First-principles data

At the r2SCAN+rVV10 level, CdCu2Se3SnTe (space group Cm) shows a single-crystal elastic constant C46 of -0.3 GPa. According to r2SCAN+U+rVV10, MoO5V (space group Cm) has a nearest-neighbour V–O distance of 1.59 Å and a nearest-neighbour Mo–O distance of 1.69 Å. At the DD-RSH-CAM level, Li on Ca's site in rock-salt CaSe (space group Fm-3m) (remark: further charges may be stable) shows a (+1/−1) thermodynamic transition level above the valence band edge of 0.36 eV and a (+1/−1) thermodynamic transition level below the conduction band edge of 3.24 eV. At the r2SCAN with HSE06 band edges level, Sr vacancy in Sr(NO3)2 (space group Pa-3) (in equilibrium with the phases into which the crystal would decompose) shows a formation energy (EF = Eg/2) of 4.61 eV. At the r2SCAN+rVV10 level, As3SnTe4Y8 (space group R-3m) shows an average QTAIM atomic volume of Y of 16.5 Å^3, an average QTAIM atomic volume of Sn of 39.8 Å^3, an average QTAIM atomic volume of As of 34.8 Å^3 and an average QTAIM atomic volume of Te of 40.5 Å^3. At the r2SCAN+rVV10 level, K2CaYbP2 (space group P-4m2) shows a conduction-band effective mass of 0.64 m_e. According to r2SCAN+rVV10, C18H32MnN2O8P2 (space group P-1) has an energy above the convex hull of 115 meV atom⁻¹, an atomization energy per atom of 4.58 eV atom⁻¹ and a mass per unit volume of 1.55 g/cc. At the r2SCAN+SOC level, Ca2Na3O6Rh (space group C2/m) shows a magnetocrystalline anisotropy K of 0.27 MJ/m³ and a magnetocrystalline energy of 0.25 meV per magnetic atom. According to DFT (PBEsol), Pd6FeAl2 (space group Fmmm) has a ΔEf of -0.54 eV atom⁻¹. At the r2SCAN+U level, Cl8Li6V Suzuki phase shows a molecular-field ordering temperature of 1.3 K, an asymptotic Curie temperature of -3.9 K, a magnon energy bandwidth of 0.45 meV and a fastest spin-wave speed of 0.35 km s⁻¹. At the r2SCAN meta-GGA level, Na2PdSe2 (space group Cmc21) (300 K) shows a κL of 1.6 W/(m K), a κ_lat without phonon-isotope scattering of 1.7 W/(m K), a lattice thermal conductivity at a grain size of 100 nm of 1.4 W/(m K), a thermal diffusivity α (lattice only) of 0.94 mm²/s, a constant-volume volumetric heat capacity ρc_v of 1.76 MJ/(m³ K) and a specific-heat-weighted anharmonic phonon linewidth in percent of frequency of 3.9. According to DFT (PBEsol), atokite (Pd3Sn) has a volume of 15.7 Å3/atom. Experiment gives Pd3Sn (Pm-3m) a volume of 15.61 Å³/atom (diffraction).